Computed values

formula & symmetry & theory & result & measured \\
\hline
V$_{3}$Ti$_{2}$C$_{4}$ & C2/m, monoclinic & r²SCAN & shear modulus 168 GPa; E 406 GPa & - \\
tetragonal copper chromite & I4$_{1}$/amd, tetragonal & r2SCAN+U & shear modulus 82.7 GPa; E 216 GPa; Poisson ratio (ν) 0.31; ρ 5.40 g/cm3; bulk modulus −V(∂P/∂V) 181 GPa; A$_{U}$ 0.33 & density = 5.4 g/cm³ (tetragonal spinel), bulk modulus = 152 GPa (powder, 300 K, diamond-cell X-ray diffraction in helium) \\
PdTlF$_{6}$ & P-1, triclinic & r2SCAN+rVV10 & shear modulus 18 GPa; E 48 GPa & - \\
MnSi$_{4}$P$_{4}$ & P1, triclinic & r²SCAN & shear modulus 85.7 GPa; E 205 GPa; Poisson ratio (ν) 0.20; ρ 3.28 g/cm3; bulk modulus −V(∂P/∂V) 112 GPa; A$_{U}$ 0.53 & - \\
SnBe$_{13}$Te$_{14}$ & P3m1, trigonal & r2SCAN+rVV10 & shear modulus 40 GPa; E 97 GPa & - \\
FeMnCaP$_{2}$ & I-4m2, tetragonal & r²SCAN & shear modulus 32.0 GPa; E 79.7 GPa; Poisson ratio (ν) 0.24; ρ 4.22 g/cm3; bulk modulus −V(∂P/∂V) 42.2 GPa; A$_{U}$ 1.8 & - \\
SnZnCu$_{2}$Se$_{3}$S & Cm, monoclinic & r²SCAN & shear modulus 27.8 GPa; E 73.4 GPa; Poisson ratio (ν) 0.32; ρ 5.42 g/cm3; bulk modulus −V(∂P/∂V) 67.2 GPa; A$_{U}$ 0.89 & - \\
SnZr$_{3}$C & Cmcm, orthorhombic & r2SCAN+rVV10 & shear modulus 79 GPa; E 199 GPa & - \\
Al$_{6}$WTa & P4/mmm, tetragonal & r²SCAN & shear modulus 98.0 GPa; E 242 GPa; Poisson ratio (ν) 0.23; ρ 7.16 g/cm3; bulk modulus −V(∂P/∂V) 150 GPa; A$_{U}$ 0.99 & - \\
alpha-Ga2O3 & R-3c & r²SCAN & shear modulus 104 GPa; E 271 GPa & Ga2O3 (R-3c): Young's modulus = 283.4 GPa (film, (0001) face, nanoindentation); Ga2O3 (β, C2/m): shear modulus = 88 GPa (298 K, Voigt average of measured single-crystal stiffnesses) \\
C$_{8}$H$_{7}$N$_{5}$O$_{2}$ & P-1, triclinic & r2SCAN+rVV10 & shear modulus 5.3 GPa; E 13.8 GPa; Poisson ratio (ν) 0.31; ρ 1.56 g/cm3; bulk modulus −V(∂P/∂V) 11.2 GPa; A$_{U}$ 4.8 & - \\
Pt2Cu2Be & I4/mmm & r²SCAN & shear modulus 80 GPa; E 213 GPa & - \\
AlCuNiZr & P-3m1, trigonal & r²SCAN & shear modulus 73.9 GPa; E 190 GPa; Poisson ratio (ν) 0.29; ρ 6.71 g/cm3; bulk modulus −V(∂P/∂V) 148 GPa; A$_{U}$ 0.16 & - \\
Ba2Ir2Si2B & C2/m & r²SCAN & shear modulus 35.8 GPa; E 91.1 GPa; Poisson ratio (ν) 0.27; ρ 7.55 g/cm3; bulk modulus −V(∂P/∂V) 64.0 GPa; A$_{U}$ 0.70 & - \\
ZrCoCu2 & I4/mmm & r²SCAN & shear modulus 50.0 GPa; E 136 GPa; Poisson ratio (ν) 0.36; ρ 8.56 g/cm3; bulk modulus −V(∂P/∂V) 162 GPa; A$_{U}$ 1.1 & - \\
PtMoNb$_{6}$ & I4/mmm, tetragonal & r²SCAN & shear modulus 66.9 GPa; E 181 GPa; Poisson ratio (ν) 0.35; ρ 10.2 g/cm3; bulk modulus −V(∂P/∂V) 204 GPa; A$_{U}$ 0.06 & - \\